Simulation summary

| Compound | Symmetry | measured | Theory | Mean linear thermal expansivity at 300 K [×10⁻⁶ K⁻¹] | Grüneisen parameter at 300 K | Constant-pressure heat capacity (Cp) at 300 K [J/(mol K)] | Entropy S at T = 298.15 K [J/(mol K)] |
|---|---|---|---|---|---|---|---|
| MgZnO$_2$ | Cm | - | PBEsol | 4.141 | 0.611 | 76.96 | 75.60 |
| BaPbMo$_2$O$_8$ | I-4 | - | PET-OMAD-S (machine-learned potential) | 16.80 | 1.542 | 241.4 | 319.3 |
| B1 NaCl | - | linear thermal expansion coefficient 40 10⁻⁶/K (300 K), Grüneisen parameter 1.61 (298 K, from expansion), heat capacity 50.5 J/(mol K) (298 K), standard entropy 72.1 J/(mol K) (halite, 298.15 K) | PBE | 41.85 | 1.726 | 51.16 | 74.32 |
| HfSc3N4 | Pm-3m | - | PBEsol | 6.636 | 1.684 | 152.56 | 126.72 |
| CuRh | P4/mmm | - | PBEsol | 10.65 | 2.158 | 50.24 | 66.80 |
| rocksalt LiI | - | linear thermal expansion coefficient 58 10⁻⁶/K (NaCl type), Grüneisen parameter 2.19 (NaCl structure, from thermal data), heat capacity 50.28 J/(mol K) (298.15 K), standard entropy 85.7 J/(mol K) (298 K) | PBEsol | 45.73 | 2.023 | 51.78 | 82.82 |
| Y$_3$MgTl$_2$ | P-3m1 | - | PBEsol | 13.98 | 1.601 | 150.96 | 265.08 |
| CrW | Pm-3m | - | PBEsol | 5.211 | 1.672 | 46.46 | 54.84 |
| CsCl-type MgTl | - | - | PBEsol | 28.61 | 1.961 | 51.72 | 97.48 |
| rock-salt BaS | Fm-3m | linear thermal expansion coefficient 12 10⁻⁶/K (cubic, 298 to 1273 K), heat capacity 49.37 J/(mol K) (298 K), standard entropy 78.24 J/(mol K) (298 K) | LDA | 11.60 | 1.376 | 48.64 | 77.32 |
| rock-salt ScSb | Fm-3m | - | PET-OMAD-S (machine-learned potential) | 13.97 | 1.766 | 48.52 | 70.32 |
| Ca3Tl2Cd | P-3m1 | - | PBEsol | 19.97 | 1.497 | 152.10 | 282.12 |
| ZnTe | F-43m | linear thermal expansion coefficient 8 10⁻⁶/K (300 K), Grüneisen parameter 0.07 (zincblende, low-temperature limit, from thermal expansion), heat capacity 51 J/(mol K) (cubic, 300 K), standard entropy 79 J/(mol K) (zincblende, 298 K) | PET-OMAD-S (machine-learned potential) | 8.543 | 0.883 | 48.36 | 81.58 |
| AlB2-type TiB2 | P6/mmm | linear thermal expansion coefficient 8.1 10⁻⁶/K (commercial ceramic), heat capacity 10.57 cal/(mol K) (293 K), standard entropy 28.5 J/(mol K) (hexagonal, 298 K) | PET-OMAD-S (machine-learned potential) | 5.548 | 1.359 | 44.43 | 28.107 |
| Cu | Fm-3m | linear thermal expansion coefficient 16.8 10⁻⁶/K (hard drawn), Grüneisen parameter 2 (fcc), heat capacity 24.5 J/(mol K) (fcc, 293 K), standard entropy 33.3 J/(mol K) (from free-energy function at 298.15 K) | PBEsol | 14.08 | 2.011 | 24.25 | 31.43 |
| Mg$_5$Cd | P-62m | - | PET-OMAD-S (machine-learned potential) | 26.18 | 1.686 | 147.24 | 206.34 |
| Zr3TiNi4Sn4 | P-43m | - | PET-OMAD-S (machine-learned potential) | 9.085 | 1.597 | 284.3 | 373.9 |
| rocksalt ScSe | - | - | PBEsol | 14.14 | 1.916 | 49.18 | 69.48 |
| Cd3HgS4 | Cm | - | PBEsol | 2.703 | 0.321 | 186.00 | 306.64 |
| TiNb$_2$B$_6$ | R-3m | - | PET-OMAD-S (machine-learned potential) | 6.965 | 1.638 | 145.17 | 106.74 |
| Sc$_2$AlIn$_5$ | I4/mmm | - | PBEsol | 18.25 | 1.994 | 201.12 | 314.32 |
| RbCl | R-3m | RbCl (Fm-3m): linear thermal expansion coefficient 38.13 10⁻⁶/K (powder, 293 to 463 K, X-ray diffraction), heat capacity 52.4 J/(mol K) (298.15 K, evaluated compilation); RbCl (cubic, Fm-3m): standard entropy 96 J/(mol K) (298 K); RbCl (rock salt, Fm-3m): Grüneisen parameter 1.618 (300 K) | PET-OMAD-S (machine-learned potential) | 52.77 | 2.258 | 54.28 | 95.34 |
| rocksalt PbTe | - | linear thermal expansion coefficient 19.8 10⁻⁶/K (300 K), Grüneisen parameter 2 (approximate value), heat capacity 12.08 cal/(mol K) (298 K), standard entropy 110.5 J/(mol K) (298 K) | PBEsol | 18.71 | 2.087 | 51.10 | 109.04 |
| Sr3Ca | Pm-3m | - | PBEsol | 21.25 | 0.995 | 103.88 | 205.40 |
| In$_3$GaP$_4$ | P-43m | - | PBEsol | 4.747 | 0.646 | 180.08 | 246.72 |
| CsCl-type LaCd | Pm-3m | - | PBEsol | 11.01 | 1.140 | 51.46 | 104.74 |
| rock-salt SrTe | Fm-3m | - | PBEsol | 15.21 | 1.451 | 49.90 | 91.54 |
| fergusonite LaNbO4 | C2/c | linear thermal expansion coefficient 16 10⁻⁶/K (polycrystal, 100% dense, 323 to 773 K, dilatometry) | PBEsol | 10.86 | 1.711 | 119.04 | 124.26 |
| zincblende ZnS | F-43m | linear thermal expansion coefficient 6.36 10⁻⁶/K (zincblende, 300 K), Grüneisen parameter -0.14 (zincblende, low-temperature limit, from thermal expansion), heat capacity 45.8 J/(mol K) (sphalerite, 298 K), standard entropy 57.7 J/(mol K) (cubic, 298 K) | PET-OMAD-S (machine-learned potential) | 6.287 | 0.736 | 45.22 | 58.80 |
| rocksalt TiN | Fm-3m | linear thermal expansion coefficient 9.3 10⁻⁶/K (cubic), heat capacity 37.07 J/(mol K) (rock-salt, 298 K), standard entropy 30.3 J/(mol K) (B1, 298.15 K) | PET-OMAD-S (machine-learned potential) | 5.679 | 1.476 | 36.76 | 30.28 |
| Mg$_8$Pb$_3$Si | Pm-3m | - | PBEsol | 17.54 | 1.477 | 288.5 | 421.7 |
| β-CoAl | - | standard entropy 54.4 J/(mol K) (cubic, 298 K) | PBEsol | 9.191 | 1.675 | 43.92 | 42.66 |